DFT results

r2SCAN predicts that CaAl2Si2 (P-3m1) has a volume at 300 K of 21.33 Å³/atom, a density at 300 K of 2.34 g/cm³, a static bulk modulus of 66 GPa, a bulk modulus at 0 K of 64 GPa, a bulk modulus at 300 K of 63 GPa and a heat capacity at constant pressure at 300 K of 111.5 J/(mol K). Experimentally, it has a volume of 21.11 Å³/atom (diffraction).